DFT results

compound & space group & system & functional & result \\
\hline
iridium monosilicide & P2_1/c, No. 14 & - & r2SCAN & bulk modulus 224 GPa \\
Ca2LaYGa4Si4 & C2/m, No. 12 & - & MACE-MPA-0 (machine-learned potential) & volume 21.6 Å³ per atom \\
K2ZnTe2 & Ibam & at 300 K & r2SCAN+rVV10 & lattice thermal conductivity within one 100 nm grain (a) 0.65 W/(m K); lattice thermal conductivity within one 100 nm grain (b) 0.52 W/(m K); lattice thermal conductivity within one 100 nm grain (c) 1.3 W/(m K) \\
BaYCo2O5 & P1, No. 1 & - & r2SCAN+U & vibrational free energy (50 K) 53 meV/atom; vibrational free energy (100 K) 51 meV/atom; vibrational free energy (200 K) 40 meV/atom; vibrational free energy (298 K) 20 meV/atom; vibrational free energy (600 K) -80 meV/atom; vibrational free energy (1000 K) -270 meV/atom \\
vaesite (nickel disulphide) & - & on the r2SCAN structure & r2SCAN0 & calculated least direct gap 4.03 eV \\
PbMgF4 & Cmc2_1, No. 36 & - & r2SCAN & electron mass (along c) 0.72 m_e; electron mass (along a) 0.87 m_e; electron mass (along b) 0.90 m_e \\
C3A & R3, No. 146 & - & a hybrid's calculation of manganese's light (HSE06 ΔSCF on r2SCAN+U's structure, scaled to measurement) & energy of Mn²⁺'s emission 1.693 eV \\
In2GaAlSb3As & P1, No. 1 & +1% biaxial strain in the (001) plane & PBEsol & lowest optical phonon at the zone centre (negative if imaginary) 46.66 cm⁻¹ \\